Computed values

r2SCAN run on InPS4 (#82), +1.5% uniaxial strain along [001] finished: average volume per atom = 24.9 Å3/atom; vs observed: unstrained InPS4 (I-4): volume 23.87 Å³/atom (diffraction)
r2SCAN+rVV10 run on AgCl6CsIr (#149) finished: average volume per atom = 31.3 Å3/atom